DFT results

Formula & Space group & Case & Method & Remark & Result & expt. \\
\hline
Al4B3As7 & Imm2 & - & PET-OMat-S (machine-learned potential) & - & volume 19 Å3/atom & - \\
C8H8N2O2 & C2/c & at 3 GPa & OFR2 & doubtful & hole effective mass (harmonic mean over directions) 2.578 mₑ & - \\
cesium gadolinium mercury selenide CsGdHgSe3 & Cmcm & - & r²SCAN+D3 & - & E_f -1.4 eV/atom & - \\
VSiO3 & C2/c & - & hybrid DFT (HSE06) & - & magnitude of the largest V magnetic moment within atomic spheres 2.25 μ_B & - \\
sodium silver ruthenium chloride NaAgRuCl6 & P-31c & - & DFT (r2SCAN) & - & energy above the convex hull 19 meV atom⁻¹; energy of cohesion 3.01 eV/atom; volumetric mass density 3.51 g cm⁻³ & - \\
niobium vanadium boride NbV4B6 & Cmmm & - & DFT (r2SCAN) & - & bulk modulus K 289 GPa & - \\
potassium lithium aluminum hydride K2LiAlH6 & Fm-3m & +0.8% biaxial strain in the (001) plane & DFT (r2SCAN) & - & lowest Γ-point phonon frequency excluding acoustic modes (imaginary reported as negative) 151.3 cm-1; orientationally averaged electronic relative permittivity ε_r,∞ 3.255; n_∞ (orientational average) 1.804; extraordinary minus ordinary refractive index -0.007 & - \\
1T-HfSe2 & P-3m1 & Hf interstitial (Hf_i) & r²SCAN+rVV10 with HSE06 band edges & - & (4+/3+) charge transition level above the VBM 0.68 eV; (4+/3+) charge transition level below the CBM 0.47 eV & - \\
(110)-oriented U(P2S6)2 surface & I41/a & outermost layer a half-occupied layer of S, subsurface a half-occupied layer of S, S, P, P, S, S, S, U, S, S, S, P, P, S and 2 S & r²SCAN+rVV10 & - & vertical relaxation of surface sulfur (negative towards the centre of the slab) -0.04 Å & - \\
Y-Co-Rh-Al compound Y2CoRhAl4 & Amm2 & - & DFT (r2SCAN) & - & E_f -0.7 eV/atom & - \\
Pb2ScBiSn2O9 & Cmmm & - & DFT (r2SCAN) & - & volumetric mass density 8.576 g cm⁻³; average nearest-neighbor distance 2.151 Å; length of lattice vector a 5.768 Å; cell length b 17.25 Å; c lattice constant 4.085 Å; average distance from the Pb site to its 12 nearest neighbors 2.916 Å & - \\
tantalum chloride TaCl4 & C2/m & - & r²SCAN+rVV10 and r²SCAN & - & centre of the most intense infrared absorption band 364 cm-1; maximum IR mode intensity 272 km/mol; total IR intensity 666 km/mol; maximum polar-mode LO frequency ω_LO 409 cm-1 & - \\
Mn-Rh-Ir compound Mn2RhIr & P4/mmm & - & DFT (r2SCAN) & - & bulk modulus K 198 GPa & - \\
C7H3OClF2 & P-1 & - & r²SCAN+rVV10 & - & volume 11 Å3/atom & volume = 12.07 Å³/atom (90 K, diffraction) \\
KNa2Bi & Pmmn & - & HSE12s & - & computed smallest direct gap 0.317 eV & - \\
LaTaO4 & P2/c & at 300 K & DFT (r2SCAN) & - & phonon frequency at which cumulative κ_lat reaches 50% of the total 61 cm-1; phonon frequency at which cumulative κ_lat reaches 90% of the total 267 cm-1 & - \\
zinc oxide ZnO & - & complex formed by N incorporated on the O sublattice and N incorporated on the O sublattice (N_O–N_O) & hybrid DFT (HSE06) & the host may rearrange around N_O–N_O(+3) & M_tot (q = +3) 1 μ_B & - \\
amorphous Ge40Si27Se33 & - & - & r²SCAN+rVV10 & a learned potential made the glass & gravimetric density 4.228 g cm⁻³; Young's modulus of elasticity 55.169 GPa; average number of nearest neighbors per atom 3.333; bond length (mean) 2.410 Å; energy of formation -0.047 eV/atom & - \\
Ag2HPO4 & P3112 & - & DFT (r2SCAN) & - & maximum clamped-ion Pockels coefficient 0.44 pm/V & - \\
BaPd(IO3)4 & P1 & - & DFT (r2SCAN) & - & static dielectric constant ε_0 9 & - \\
cesium indium bromide CsIn4Br5 & I4/mmm & - & hybrid DFT (HSE06) & - & computed E_g^dir 2.25 eV; bandgap calculated with spin–orbit coupling (SOC) 2.20 eV & - \\
neodymium nickel silicide NdNiSi2 & Cmcm & - & DFT (r2SCAN) & - & shear modulus 73.5 GPa; Young's modulus of elasticity 184 GPa; Poisson's ratio ν 0.25; volumetric mass density 6.26 g cm⁻³; incompressibility K 122 GPa; universal elastic anisotropy index 0.24 & - \\
potassium sodium oxide KNaO & P4/nmm & hole transport & HSE06 + spin-orbit coupling & - & S at carrier concentration 1e+18 cm⁻³ and T = 600 K 849 μV/K; S at carrier concentration 1e+19 cm⁻³ and T = 600 K 650 μV/K; S at carrier concentration 1e+20 cm⁻³ and T = 600 K 453 μV/K; S at carrier concentration 1e+21 cm⁻³ and T = 600 K 264 μV/K & - \\
bismuth rhenium oxide BiRe2O6 & C2/c & - & r²SCAN + spin-orbit coupling & The undoped crystal's own electrons and holes change the coefficient by 10 μV/K or more up to 10²¹ per cm³ at 300 K, up to 10²¹ at 600 K and up to 10²¹ at 900 K, and the second set's often at heavier doping and lower temperature too. Those values, of which some even have their sign reversed, hang on the overlap, and on giving electrons and holes the same relaxation time. r2SCAN can close a real gap. HSE06 gives these bands no gap & number density of carriers of each sign without doping at room temperature 1.6e+21 cm^-3; number density of carriers of each sign without doping at 600 K 1.7e+21 cm^-3; number density of carriers of each sign without doping at 900 K 1.8e+21 cm^-3 & - \\